formula  symmetry  measured  method  remark  result
Nb5N6  P63/mcm  -  r2SCAN  metallic, and in good metals electrons carry most of the heat  electronic thermal conductivity by Wiedemann Franz at 300 K 4.7 W/(m K); bulk over shear modulus 1.75; longitudinal sound speed 8.25 km/s; transverse sound speed 4.69 km/s; mean sound speed 5.22 km/s; Debye temperature 696 K; minimum lattice thermal conductivity 2.0 W/(m K)
SrNi2Ge  P6_3/mmc, No. 194  -  r2SCAN  metallic, and in good metals electrons carry most of the heat  electronic thermal conductivity by Wiedemann Franz at 300 K 64 W/(m K); bulk over shear modulus 2.23; longitudinal sound speed 4.61 km/s; transverse sound speed 2.44 km/s; mean sound speed 2.73 km/s; Debye temperature 304 K; minimum lattice thermal conductivity 0.74 W/(m K)
Hf2RuCu  P4/mmm  -  r2SCAN  metallic, and in good metals electrons carry most of the heat  electronic thermal conductivity by Wiedemann Franz at 300 K (PBEsol) 22 W/(m K); bulk over shear modulus 2.42; longitudinal sound speed 4.49 km/s; transverse sound speed 2.32 km/s; mean sound speed 2.60 km/s; Debye temperature 302 K; minimum lattice thermal conductivity 0.77 W/(m K)
LaAg2Ga2  I4/mmm, No. 139  -  r2SCAN  metallic, and in good metals electrons carry most of the heat  electronic thermal conductivity by Wiedemann Franz at 300 K 39 W/(m K); bulk over shear modulus 2.46; longitudinal sound speed 4.05 km/s; transverse sound speed 2.08 km/s; mean sound speed 2.33 km/s; Debye temperature 251 K; minimum lattice thermal conductivity 0.60 W/(m K)
TaW5  Cmmm, No. 65  -  r2SCAN  metallic, and in good metals electrons carry most of the heat  electronic thermal conductivity by Wiedemann Franz at 300 K 140 W/(m K); bulk over shear modulus 2.12; longitudinal sound speed 5.10 km/s; transverse sound speed 2.74 km/s; mean sound speed 3.06 km/s; Debye temperature 361 K; minimum lattice thermal conductivity 0.92 W/(m K)
TaNi2B2  I4/mmm, No. 139  -  r2SCAN  metallic, and in good metals electrons carry most of the heat  electronic thermal conductivity by Wiedemann Franz at 300 K 58 W/(m K); bulk over shear modulus 1.62; longitudinal sound speed 7.00 km/s; transverse sound speed 4.08 km/s; mean sound speed 4.52 km/s; Debye temperature 634 K; minimum lattice thermal conductivity 1.9 W/(m K)
Ru3Si  P4/mmm  -  r2SCAN  metallic, and in good metals electrons carry most of the heat  electronic thermal conductivity by Wiedemann Franz at 300 K (PBEsol) 40 W/(m K); bulk over shear modulus 1.65; longitudinal sound speed 7.20 km/s; transverse sound speed 4.17 km/s; mean sound speed 4.62 km/s; Debye temperature 586 K; minimum lattice thermal conductivity 1.6 W/(m K)
Ti4SnGeC2  P-6m2, No. 187  -  r2SCAN  metallic, and in good metals electrons carry most of the heat  electronic thermal conductivity by Wiedemann Franz at 300 K 36 W/(m K); bulk over shear modulus 1.44; longitudinal sound speed 7.08 km/s; transverse sound speed 4.25 km/s; mean sound speed 4.70 km/s; Debye temperature 580 K; minimum lattice thermal conductivity 1.5 W/(m K)
PdTeSe  Pmn21  PdTeSe (alloy, CdI2-type 1T, Se/Te disordered, P-3m1): Debye temperature = 213 K (calorimetric, specific heat)  r2SCAN  metallic, and in good metals electrons carry most of the heat  electronic thermal conductivity by Wiedemann Franz at 300 K 13 W/(m K); bulk over shear modulus 5.01; longitudinal sound speed 3.61 km/s; transverse sound speed 1.43 km/s; mean sound speed 1.62 km/s; Debye temperature 169 K; minimum lattice thermal conductivity 0.44 W/(m K)
YNi2B2  C2/c, No. 15  -  r2SCAN  metallic, and in good metals electrons carry most of the heat  electronic thermal conductivity by Wiedemann Franz at 300 K 17 W/(m K); bulk over shear modulus 2.33; longitudinal sound speed 6.57 km/s; transverse sound speed 3.43 km/s; mean sound speed 3.84 km/s; Debye temperature 499 K; minimum lattice thermal conductivity 1.4 W/(m K)
TiGeSi  Fdd2, No. 43  -  r2SCAN  metallic, and in good metals electrons carry most of the heat  electronic thermal conductivity by Wiedemann Franz at 300 K 55 W/(m K); bulk over shear modulus 1.26; longitudinal sound speed 7.07 km/s; transverse sound speed 4.39 km/s; mean sound speed 4.84 km/s; Debye temperature 586 K; minimum lattice thermal conductivity 1.5 W/(m K)
MgZrPdCu  F-43m, No. 216  -  r2SCAN  metallic, and in good metals electrons carry most of the heat  electronic thermal conductivity by Wiedemann Franz at 300 K 22 W/(m K); bulk over shear modulus 3.11; longitudinal sound speed 4.93 km/s; transverse sound speed 2.34 km/s; mean sound speed 2.63 km/s; Debye temperature 306 K; minimum lattice thermal conductivity 0.82 W/(m K)